DFT (PBEsol) gives the Mg_{Al} defect (site 2 of 2) in monoclinic Ga2AlN3 (space group Pm) (1 out of 8) a calculated widest gap near the Fermi level of 2.306 eV and a calculated gap between filled and empty levels of 0.000 eV. Measurements on Ga2AlN3 (alloy, P63mc) find a band gap of 4.09 eV (film, photoluminescence peak).
hybrid DFT (HSE06) gives the neutral v_{O} defect (site 3 of 3) in orthorhombic BaCaHf2O6 (space group Imm2) (periodic cell with 30 atoms) a calculated widest gap near the Fermi level of 3.597 eV and a calculated gap between filled and empty levels of 1.901 eV.